DFT results

Crystal  Space group  System  Theory  Coefficient of linear expansion at 300 K averaged over the three principal axes [10⁻⁶/K]  Mode-averaged Grüneisen parameter at T = 300 K  Heat capacity at constant pressure (300 K) [J/(mol K)]  S_298.15 [J/(mol K)]  experimental value
NaI  Fm$\bar{3}$m, no. 225  1 GPa  PET-OMAD-S (machine-learned potential)  34.88  1.669  51.36  94.58  NaI (Fm-3m) at ambient pressure: linear thermal expansion coefficient 45 10⁻⁶/K (295 K, compiled room-temperature measurements), heat capacity 52.1 J/(mol K) (298 K), standard entropy 98.53 J/(mol K) (298 K); NaI (NaCl structure, Fm-3m) at ambient pressure: Grüneisen parameter 1.66 (298 K, thermal expansion data)